Computed values

At the r2SCAN+rVV10 level, orthorhombic KTl<sub>2</sub>AuO<sub>2</sub> (space group Pnnm) shows an EFG V<sub>zz</sub> (O) of 8.23 ×10²¹ V/m², an EFG asymmetry parameter η at the O site of 0.24, an unsigned quadrupole coupling constant (QCC) of O of 5.10 MHz and a highest O NQR frequency of 1.51 MHz. At the r2SCAN+U level, triclinic Mn(PO<sub>4</sub>)F (space group P-1) shows a d ln μ/d ln V of the magnetic moment μ of 0.24 and a K of 77.1 GPa. According to r2SCAN meta-GGA, TiFeRuSn (space group F-43m) has an electron effective mass m<sub>n</sub>* (density of states) of 14 m₀, an electron effective density of states (Nc) at 300 K of 1.3e+21 per cm³, an energy offset of the next same-spin conduction band of 0.00 eV, a m<sub>h</sub>* of 0.37 m₀, a hole DOS effective mass of 0.58 m₀ and an effective density of states in the valence band at 300 K of 1.1e+19 per cm³. According to r2SCAN+U shifted to the HSE06 gap, Tl4WF7 (space group C2/m) has a refractive index in the long-wavelength limit of 1.95, a high-frequency relative permittivity of 3.79, a RI at 589 nm of 2.06, a zero-frequency electronic birefringence Δn(0) of 0.096, a Δn at 589 nm of 0.130 and a direct absorption edge (α = 1 μm⁻¹) of 2.38 eV. At the DFT-LDA level, milotaite (PdSbSe) shows a mean atomic volume of 20.5 Å³ per atom. Experiment gives PdSbSe (P213) a volume of 21.02 Å³/atom (diffraction). At the r2SCAN meta-GGA level, Mg3WO6 (space group R3) shows a second-order elastic constant C<sub>13</sub> of 88.28 GPa, a second-order elastic constant C<sub>33</sub> of 278.6 GPa, a second-order elastic constant C<sub>44</sub> of 81.65 GPa, a Poisson's ratio ν<sub>H</sub> in the Hill approximation of 0.271, a speed of sound (longitudinal, polycrystalline) of 7.065 km s⁻¹ and a v<sub>t</sub> (polycrystal) of 3.963 km s⁻¹. According to DFT (PBEsol), orthorhombic TiWCoCu (space group Pmmm) has a bulk modulus B of 220 GPa. At the r2SCAN meta-GGA level, cubic CoNiCuSi (space group F-43m) shows a reflectivity (450 nm) of 44 %, a reflectivity (550 nm) of 53 %, a reflectivity (633 nm) of 60 % and a reflectivity (650 nm) of 61 %. According to r2SCAN meta-GGA, trigonal Mg<sub>12</sub>Cu<sub>4</sub>Zn<sub>8</sub>Sn<sub>12</sub>N (space group P3m1) (nonmagnetic calculation) has a volumetric mass density of 5.44 g/cc, a cohesive energy per atom of 2.60 eV/atom and a D(E<sub>F</sub>) of 0.218 per eV per atom. According to HSE06 hybrid DFT, trigonal Ag<sub>2</sub>AuSn<sub>2</sub> (space group P3m1) has a calculated band-gap energy of 0.00 eV. At the r2SCAN+rVV10 level, orthorhombic Cd<sub>2</sub>SbAs (space group Pca2<sub>1</sub>) shows a bulk modulus B of 55 GPa. At the r2SCAN meta-GGA level, ScNiAs (space group Pnma) shows a 3d-projected electron count per Sc site in the occupied bands of 2.0, a Sc 3d-band center vs. E<sub>F</sub> (occupied states) of -2.84 eV, a 3d-projected electron count per Ni site in the occupied bands of 8.9, a Ni 3d-band center vs. E<sub>F</sub> (occupied states) of -2.24 eV, a 4s-projected electron count per As site in the occupied bands of 1.5 and an As 4s-band center vs. E<sub>F</sub> (occupied states) of -12.41 eV. At the OFR2 level, rhombohedral As<sub>4</sub>Te<sub>3</sub> (space group R-3m) shows a calculated band-gap energy of 0.00 eV. At the HSE06 hybrid DFT level, the Zn<sub>Ga</sub>-v<sub>Ga</sub> associate in CuAu-type InGaAs<sub>2</sub> (chemically ordered alloy) (remark: Zn_Ga–v_Ga(-2) is lower with its parts further apart; the host may rearrange around Zn_Ga–v_Ga(-2); Zn_Ga–v_Ga can rearrange into a lower defect; shallow levels aren't counted) shows a minimum stable defect charge q of -2 e. At the r2SCAN meta-GGA level, tetragonal Fe<sub>3</sub>CoAl<sub>4</sub> (space group P4/mmm) shows a mean atomic volume of 12.2 Å³ per atom. At the BLYP level, cubic Al<sub>3</sub>InAs<sub>4</sub> (space group P-43m) (at 3 GPa) shows a frequency of the lowest Γ-point optical mode (negative values denote imaginary frequencies) of 71.10 cm-1 and a birefringence n<sub>∥</sub> − n<sub>⊥</sub> relative to the optic axis of 0.000. At the r2SCAN+rVV10 level, chalcopyrite copper indium sulfide(102) shows a surface energy γ of 0.71 J/m2. At the MS-PBEl level, C substituting for N in Sr2RhPtN (space group P4/mmm) (1 in 6) shows a DOS near E<sub>F</sub> (about ±0.4 eV) of 0.425 states/eV per atom. At the PET-OMAD-S (machine-learned potential) level, orthorhombic Y<sub>3</sub>Cu<sub>2</sub>(100) (space group Cmmm) (8.9 Å thick film) shows a surface energy γ of 1.12 J/m2. At the r2SCAN meta-GGA level, B19 WIr (space group Pmma) ((100) plane strained biaxially by +1.5%, remaining dimensions unchanged) shows a frequency of the lowest Γ-point optical mode (negative values denote imaginary frequencies) of 84.99 cm-1. At the r2SCAN meta-GGA level, rhombohedral BaPd(PO<sub>4</sub>)<sub>2</sub> (space group R-3) (600 K) shows a frequency at which the normalised accumulated lattice thermal conductivity reaches 50% of 59 cm-1 and a frequency at which the normalised accumulated lattice thermal conductivity reaches 90% of 269 cm-1. At the r2SCAN meta-GGA level, monoclinic Y<sub>2</sub>Pd<sub>2</sub>Cu (space group C2/m) shows a reflectivity (450 nm) of 45 %, a reflectivity (550 nm) of 50 %, a reflectivity (633 nm) of 52 % and a reflectivity (650 nm) of 53 %. According to HSE06 hybrid DFT, the point defect Zn<sub>i</sub> in ceria (CeO<sub>2</sub>) (remark: further charges may be stable) has a ZPL for capture of a valence-band hole (initial charge state +1) of 3.00 eV, a structural relaxation energy after a defect of charge +1 captures a hole of 0.66 eV, an average phonon energy for hole capture in charge state +1 of 66 meV, a HR factor S, lower limit (h⁺ capture, charge state +1) of 10.0, a ΔE<sub>b</sub> (classical, nonradiative hole capture, q = +1) of 2.08 eV and a luminescence peak if a centre of charge +1 captures a hole radiatively of 2.34 eV. At the r2SCAN+rVV10 level, FeCo (110) on SnO<sub>2</sub> (100) shows a shortest nearest-neighbour distance across the interface of 1.89 angstrom and a dipole potential step across the interface of -1.08 eV.